First-principles data

With DFT (r2SCAN), we obtain for a (101)-oriented surface of NdPtGa (Pnma) (terminated by NdPt over Nd) a vacuum work function of 2.90 eV.
With DFT-PBEsol, we obtain for a (110)-oriented surface of Mg3BN3 (P4/mmm) (8.7 Å film) an E_vac − E_CBM of 3.31 eV.
Calculations on In0.6875Al0.3125As0.25Sb0.75/In0.5625Al0.1875Ga0.25As on GaSb(001) with HSE06+SOC yield a conduction-band edge of In0.5625Al0.1875Ga0.25As above that of In0.6875Al0.3125As0.25Sb0.75 of -0.573 eV, a valence-band edge of In0.6875Al0.3125As0.25Sb0.75 above that of In0.5625Al0.1875Ga0.25As of 0.440 eV, a theoretical bandgap of In0.6875Al0.3125As0.25Sb0.75 of 0.593 eV and a theoretical bandgap of In0.5625Al0.1875Ga0.25As of 0.460 eV.
Calculations on Ba4In2Te2Se5 (P4/mbm) with r2SCAN+rVV10 yield an occupied Te 5s band center relative to the valence band maximum of -10.36 eV, a number of electrons in occupied 5p states per Te atom of 4.6, an occupied Te 5p band center relative to the valence band maximum of -1.74 eV, a number of electrons in occupied 4p states per Se atom of 5.2 and an occupied Se 4p band center relative to the valence band maximum of -1.53 eV.
With DFT (r2SCAN), we obtain for Mg4Ni3Rh (R-3m) a theoretical energy band gap of 0.00 eV.
Calculations on AcGaN2 (P3121) with DFT (r2SCAN) yield a magnetization M of 0.00 μB/atom.
Calculations on the PbZrO3/BaGeO3 heterojunction grown on NdScO3(001) with a dielectric-dependent hybrid+SOC (remark: this method failed a lab check: barrier for electrons) yield a conduction-band edge of BaGeO3 above that of PbZrO3 of -2.250 eV.
Calculations on a barium antisite on the zirconium site in Ba7Zr(BO3)6 (R-3) (in the growth that favours it most) with r2SCAN with HSE06 band edges (remark: further charges may be stable) yield a defect formation energy of the -2 charge state for E_F at the valence band edge of 4.86 eV.
Calculations on MnGa2S4 (P-3m1) with DFT (LDA) (remark: not the ground state; doubtful: it includes the strain energy of another functional's geometry) yield an enthalpy of formation of -0.73 eV/atom.
With the study of doping limits (r2SCAN, against HSE06's band edges), we obtain for GaAl2N3 (Cm) an n-type doping limit (E_CBM − E_F) of -0.17 eV, a p-type pinning energy relative to the VBM of 0.42 eV and a lower of the n-type and p-type doping limits of -0.17 eV.
With DFT-PBEsol, we obtain for Ti2V3C4 (C2/m) (at 8 GPa) a lowest zone-center optical phonon frequency (negative if imaginary) of 233.3 1/cm.
With r2SCAN+U, we obtain for Rb4U3NpO12 (I4/mmm) a d_NN(U–O) of 2.08 Å, a d_NN(Np–O) of 2.11 Å and a d_NN(Rb–O) of 3.06 Å.
Calculations on Na3Sr2PaO6 (C2/m) with DFT (r2SCAN) yield an E above hull of 0.0 meV per atom, a crystal binding energy relative to isolated atoms of 5.34 eV/atom, a calculated density of 5.12 g cm⁻³ and a SOC-corrected formation energy of -2.829 eV/atom.
With DFT (r2SCAN), we obtain for La2ZnPdO6 (R-3) an in-plane (ab) hole effective mass of 3.1 m_0 and a c-axis hole mass m_h,c of 2.6 m_0.
Calculations on HfCuGa (P6_3mc) with DFT (r2SCAN) yield a color coordinate L* of 74, a CIELAB a* of 3, a CIE b* of 5 and a C*_ab of 6.
With r2SCAN+U, we obtain for Ra2NpO2(PO4)2 (C2/m) a principal EFG component V_zz at the Ra site of 12.4 ×10²¹ V/m², a (V_xx − V_yy)/V_zz at the Ra site of 0.34, a principal EFG component V_zz at the P site of -2.93 ×10²¹ V/m² and a (V_xx − V_yy)/V_zz at the P site of 0.84.
Calculations on InZr3N2 (P6_3/mmc) with PBEsol with the coupling to phonons yield a linear specific heat coefficient of 11.70 mJ/(mol K²).
With DFT (r2SCAN), we obtain for YFe3Co2 (P6/mmm) (remark: metallic, and in good metals electrons carry most of the heat) a bulk modulus divided by modulus of rigidity of 2.14, a compressional wave velocity of 5.59 km/s, a transverse acoustic velocity of 3.00 km/s, a v_m of 3.35 km/s, a Debye temperature θ_D of 409 K and a κ_min of 1.1 W/mK.
With MACE-MPA-0 (machine-learned potential), we obtain for AlIn2Se2S2 (C2/m) (remark: without LO-TO splitting) a maximum zone-center phonon frequency (no LO-TO splitting) of 237 1/cm.
Calculations on V4ZnC2S (P-6m2) with DFT (r2SCAN) yield an ε_1 at 633 nm of 1.8 and an optical dielectric constant (imaginary part, 633 nm) of 19.
Experiment gives unstrained Ta3AlC2 (P63/mmc) a volume of 13.32 Å³/atom (293 K, diffraction). Calculations on Ta3AlC2 (P63/mmc) (+1% uniaxial strain along [0001]) with r2SCAN+SOC yield a volume per atom of 13.3 Å³/atom.
Calculations on SrNbNiAs2 (I-4m2) with DFT (r2SCAN) yield a g(E_F) of 0.69 per eV per atom.
With DFT (r2SCAN), we obtain for La3MgCo (C2/m) an absolute value of eQV_zz/h at the cobalt nucleus of 36.8 MHz and a highest Co NQR frequency of 7.30 MHz.
Calculations on Pm-3m YB6(111) on Pnma GeS(100) with r2SCAN+rVV10 (remark: this method failed a lab check: work of separation) yield a work per unit area to separate the interface into two free surfaces of 0.54 J/m².